Calculations on CuErBaSe3 in Cmcm with DFT (r2SCAN) yield a Fröhlich coupling constant α_h of 1.6 and a Fröhlich α for electrons of 1.5.
Calculations on Al6Cu4Sr in P-6m2 with DFT (r2SCAN) yield a spectral width of the hyperbolic regime of 0.00 eV and an interband ε_2 averaged over 800–2500 nm of 54.
With r2SCAN+D4, we obtain for PtAuTe4 in P-3m1 a mass density of 9.82 g/cm³, an energy above the convex hull of competing phases of 21 meV atom⁻¹ and a DOS at the Fermi level of 0.51 per eV per atom.
Calculations on Li8NbO6 in P-1 with DFT (r2SCAN) yield a [110] hole mass of 3.2 m_e and a hole mass 2° off [101] of 7.5 m_e.
Calculations on a 2D sheet of γ′-GaSe in R-3m (3 layers) with HSE06+D3 yield an energy of cleavage of 0.20 J m-2.
Calculations on ThSrN2 in R-3m with DFT (r2SCAN) yield an electron DOS mass m_de of 1.1 m_e, a N_C (300 K) of 3e+19 cm^-3, an energy separation between the two lowest conduction bands of 2.73 eV, a valence-band hole effective mass of 0.92 m_e, an effective hole mass for density of states calculations of 2.7 m_e and a VB effective density of states at room temperature of 1.1e+20 cm^-3.
With r2SCAN with HSE06 band edges, we obtain for a film of AuCu3 on InGaP2(001) (remark: this method failed its lab check) an n-type barrier height of 1.03 eV and a p-type barrier height of 0.70 eV.
Calculations on neutral Y on the In site (Y_In) (site 1 of 2) in In2YKI6 in R3 (30-atom cell, from the pure elements) with DFT (r2SCAN) yield a ΔE_f of -0.36 eV.
Calculations on monoclinic WZnO4 with DFT-PBEsol yield an ε_s of 18.9. As measured, it has a static permittivity of 15 (microwave permittivity).
With DFT (r2SCAN), we obtain for Ba5Si2N6 in P212121 a max. EO coefficient r_ij of 1.72 pm/V, a (n³r)_max of 24.8 pm/V and a max. EO figure of merit n³r/ε_r (ε_r parallel to the field) of 1.25 pm/V.
With r2SCAN+rVV10, we obtain for C12H10CoN8 in P-1 an elastic tensor component C24 of 2.1 GPa, an elastic tensor component C25 of -0.4 GPa, an elastic tensor component C26 of 7.2 GPa, an elastic tensor component C34 of 4.1 GPa, an elastic tensor component C35 of -0.5 GPa and an elastic tensor component C36 of -1.7 GPa.
With r2SCAN+rVV10, we obtain for WTe2 in Pmn21 a layer exfoliation energy of 20.8 meV Å⁻², an E_exfol/atom of 76 meV atom⁻¹, a density of states D(E_F) of the free-standing layer of 0.13 per eV per atom, a single-layer band overlap of 0.06 eV and a single-layer work function Φ of 4.63 eV.